Computed values

La₂CuNiRu₂Ge₄ (#21) was studied in DFT-PBEsol, where its volume equals 17.8 Å³/atom.
Within hybrid DFT (HSE06), ThVO₄ (#88) is found to have a volume of 12.9 Å³/atom.
scheelite-type BaMoO₄ (#88) (+1.5% biaxial strain in the (001) plane) was studied in DFT (r2SCAN), where its volume equals 17.0 Å³/atom. In experiments on unstrained BaMoO4 (I41/a), the volume is 16.67 Å³/atom (298 K, diffraction).
Within PET-OMAD-S (machine-learned potential), MgCdZnSnS₄ (#82) is found to have a volume of 24.3 Å³/atom.
Cr₃N (#182) (-4.5% biaxial strain in the (0001) plane) was studied in PET-OMat-S (machine-learned potential), where its volume equals 9.7 Å³/atom.
Within MS0, KAuI₂ (#194) is found to have a volume of 55.7 Å³/atom.
Ti₂RuNi₂Al₅ (#123) was studied in r²SCAN+rVV10, where its volume equals 13.8 Å³/atom.
Within DFT-PBEsol, B₇NSb₆ (#146) is found to have a volume of 15.6 Å³/atom.
Within CHGNet 0.3.0+D3(BJ) (machine-learned potential), BaZrWO6 (P312) is found to have a volume of 16.1 Å³/atom.
Ta₅RuPt₄ (#123) was studied in DFT (r2SCAN), where its volume equals 16.1 Å³/atom.
MgTa2Ni9 (P4/mmm) was studied in DFT (r2SCAN), where its volume equals 11.9 Å³/atom.
Within rVV10, hexagonal MoTe₂ is found to have a volume of 26.6 Å³/atom. As measured, it has a volume of 24.96 Å³/atom (diffraction).
Within r²SCAN+rVV10, Na₂BaNpBr₈ (#10) is found to have a volume of 35.0 Å³/atom.
Within hybrid DFT (HSE06), C11b Zr₂Pd is found to have a volume of 20.0 Å³/atom. When it is measured, the volume is 19.87 Å³/atom (diffraction).
Within rev-vdW-DF2, SnGeSSe₃ (#11) (+4.5% biaxial strain in the (100) plane) (remark: doubtful: it relaxed to a cell whose proportions differ from the given one's by over 8%) is found to have a volume of 24.1 Å³/atom.
Mo₅Be₂B₄ (#65) was studied in DFT (r2SCAN), where its volume equals 10.2 Å³/atom.
Within r²SCAN+U, Cs₄Fe₃F₁₀ (#64) is found to have a volume of 19.0 Å³/atom. Experiment gives Cs4Fe3F10 (Cmce) a volume of 19.10 Å³/atom (diffraction).
Within DFT (r2SCAN), Ge₂Te₃ (#2) is found to have a volume of 37.3 Å³/atom.
Within DFT (r2SCAN), HfFeAl₃ (#62) is found to have a volume of 16.1 Å³/atom.
Within DFT (r2SCAN), TmV₆Sn₆ (#191) is found to have a volume of 18.3 Å³/atom.
Ni₃Co (#194) (-2.4% biaxial strain in the (0001) plane) was studied in DFT (r2SCAN), where its volume equals 10.2 Å³/atom.
Within optB86b-vdW, Mo2S3 (P21/m) is found to have a volume of 16.4 Å³/atom. As measured, Mo2S3 (P21/m) has a volume of 16.48 Å³/atom (diffraction).
RbFeTaSe₃ (#11) was studied in DFT (r2SCAN), where its volume equals 24.3 Å³/atom.
CaRh₆Zn₅ (#71) was studied in DFT (r2SCAN), where its volume equals 14.2 Å³/atom.